Computed values

## γ-InSe in R3m
optB88-vdW results
lattice constant a: 4.082 Å
lattice constant c: 25.224 Å
measured: a = 4.001 Å (γ, single crystal)

## post-perovskite magnesium metagermanate in Cmcm, Au substitutional on Ge, on 1 of 6 sublattice sites
HSE06 results
lattice constant a: 2.868 Å
lattice constant b: 9.480 Å
lattice constant c: 6.997 Å
mean distance from the doped site to its 6 nearest neighbours: 2.060 Å
change in volume per atom: 4.871 %

## trigonal Ga2AlPSb2 in P3m1, +0.75% [1-100] uniaxial strain
r2SCAN results
lattice constant a: 4.213 Å
lattice constant c: 10.29 Å
density: 4.651 g/cm³
mean distance to the nearest neighbour: 2.511 Å
shortest distance from P to its first shell of neighbours: 2.360 Å
longest distance from P to its first shell of neighbours: 2.530 Å

## SrO2 in Pnma, +1.5% biaxial strain in the (010) plane
PBEsol results
lattice constant a: 8.266 Å
lattice constant b: 4.827 Å
lattice constant c: 5.230 Å
density: 3.808 g/cm³
mean distance to the nearest neighbour: 1.834 Å
shortest distance from Sr to its first shell of neighbours: 2.524 Å
measured: unstrained SrO2 (tetragonal, I4/mmm): density = 4.78 g/cm³ (298 K)

## rhombohedral Mg2ScPd9 in R-3m, P = 4 GPa
r2SCAN results
lattice constant a: 5.120 Å
lattice constant c: 26.20 Å
density: 8.806 g/cm³
mean distance to the nearest neighbour: 2.672 Å
shortest distance from Sc to its first shell of neighbours: 2.956 Å
longest distance from Sc to its first shell of neighbours: 2.956 Å

## dimanganese silicate olivine
LAK results
lattice constant a: 10.637 Å
lattice constant b: 6.286 Å
lattice constant c: 4.916 Å
measured: a = 10.601 Å (polycrystal, X-ray diffraction, on the paper's own axes)

## tetragonal Pt2NiCu5 in P-4m2, Mn substitutional on Cu (site 3 of 6), doped with 5% manganese
r2SCAN results
lattice constant a: 3.687 Å
lattice constant c: 14.71 Å
mean distance from the doped site to its 12 nearest neighbours: 2.628 Å
change in volume per atom: 1.060 %

## tetragonal Sr2CuO4 in I4/mmm
r2SCAN results
lattice constant a: 3.851 Å
lattice constant c: 12.25 Å
density: 5.535 g/cm³
mean distance to the nearest neighbour: 2.080 Å
measured: a = 3.795, c = 12.507 Å (oxygen content 4-δ)

## trigonal Ga3AlN3As in P3m1
r2SCAN results
lattice constant a: 3.339 Å
lattice constant c: 11.22 Å
density: 5.412 g/cm³
mean distance to the nearest neighbour: 2.011 Å

## monoclinic Ca4Ni4Al in C2/m
r2SCAN results
lattice constant a: 10.60 Å
lattice constant b: 4.104 Å
lattice constant c: 8.896 Å
density: 3.817 g/cm³
mean distance to the nearest neighbour: 2.589 Å
β of the conventional cell: 108.3 °

## tetragonal Cu3SbTe4 in I-42m
r2SCAN results
lattice constant a: 6.078 Å
lattice constant c: 12.08 Å
density: 6.121 g/cm³
mean distance to the nearest neighbour: 2.596 Å
shortest distance from Sb to its first shell of neighbours: 2.842 Å
longest distance from Sb to its first shell of neighbours: 2.842 Å

## orthorhombic MnAlF5 in Immm
HSE06 results
lattice constant a: 3.599 Å
lattice constant b: 6.306 Å
lattice constant c: 7.593 Å
density: 3.409 g/cm³
mean distance to the nearest neighbour: 1.829 Å
shortest distance from F to its first shell of neighbours: 1.778 Å
measured: MnAlF5 (Ama2): density = 3.52 g/cm³ (pycnometry)